DFT results

When BaSrMgSi2O7 in P21 is calculated with DFT-r2SCAN, the phonon cutoff frequency is 1064 cm⁻¹, the highest zone-center longitudinal optical phonon frequency is 1064 cm⁻¹, the DOS-weighted average phonon frequency ωav is 423 cm⁻¹, the Debye characteristic temperature from the first moment of the phonon spectrum is 812 K, the maximum phonon gap width Δω_max is 172 cm⁻¹ and the E_ZPE is 78.7 meV atom⁻¹.
We ran DFT-r2SCAN on WPd9Zn2 in P4/mmm and found that its plasma frequency is 3.24 eV, its r.m.s. Fermi speed is 3.13 ×10⁵ m/s, its bulk resistivity × electron mean free path is 17.5 ×10⁻¹⁶ Ω m², its lowest plasma frequency ωp is 2.24 eV, its max. plasma freq. is 3.64 eV and its ρλ along the most favorable axis is 15.2 ×10⁻¹⁶ Ω m².
We ran DFT-r2SCAN on Zr4SbN2S in P-6m2 and found that its single-crystal elastic constant C11 is 259 GPa, its single-crystal elastic constant C12 is 99.6 GPa, its single-crystal elastic constant C13 is 117 GPa, its single-crystal elastic constant C33 is 298 GPa and its single-crystal elastic constant C44 is 117 GPa.
When As2TeSe2 in C2/m (at T = 300 K) is calculated with r2SCAN+rVV10, the a-axis κph within one 100 nm crystallite is 0.44 W/(m K), the b-axis κph within one 100 nm crystallite is 2.4 W/(m K) and the lattice thermal conductivity along the c axis within a single 100 nm grain is 0.67 W/(m K).
We ran DFT-HSE06 on PtSe2 in R-3m and found that its calculated minimum vertical gap between the valence and conduction bands is 1.10 eV, its calculated SOC-corrected band gap is 0.44 eV and its calculated minimum vertical band gap in the presence of SOC is 1.10 eV. Measurements on PtSe2 (1T, P-3m1) find a band gap of 0.62 eV (film, bilayer, scanning tunneling spectroscopy).
We ran PET-OMat-S (machine-learned potential) on γ''-NbNi3 in I4/mmm (+1% uniaxial strain along [001]) and found that its lowest zone-center optical phonon frequency (negative if imaginary) is 167.2 cm⁻¹.
We ran RPBE on CsBi4Te6 in C2/m (remark: it relaxed far from the starting structure) and found that its atomic volume is 41.8 A^3/atom. Experiment gives it a volume of 36.49 Å³/atom (293 K, diffraction).
We ran r2SCAN+rVV10 and r2SCAN on BaLaCuTeSe2 in Cmcm and found that its dominant Raman mode frequency is 53 cm⁻¹, its area percentage of the strongest Raman peak is 35, its scattering efficiency of the strongest Raman-active phonon is 370 ×10⁻⁹ per cm per sr, its differential Raman cross section per unit volume summed over all lines is 1100 ×10⁻⁹ per cm per sr and its average electronic dielectric constant is 6.65.
When BaNi(SeO3)2 in C2/c is calculated with r2SCAN+U, the K0 is 47 GPa.
When Na3La2ScSe6 in C2/m is calculated with r2SCAN+rVV10, the average atomic basin volume of sodium from Bader analysis is 9.7 Å^3, the average atomic basin volume of lanthanum from Bader analysis is 21.7 Å^3, the average atomic basin volume of scandium from Bader analysis is 11.2 Å^3 and the average atomic basin volume of selenium from Bader analysis is 38.6 Å^3.
When Ca2NF in Fd-3m (at T = 300 K) is calculated with DFT-r2SCAN, the frequency ω at which the normalized cumulative κL reaches 50% is 59 cm⁻¹ and the frequency ω at which the normalized cumulative κL reaches 90% is 280 cm⁻¹.
We ran r2SCAN+rVV10 on Fd-3m MgAl2O4(100) on P42/nmc ZrO2(001) and found that its closest atomic contact across the interface is 1.81 angstrom.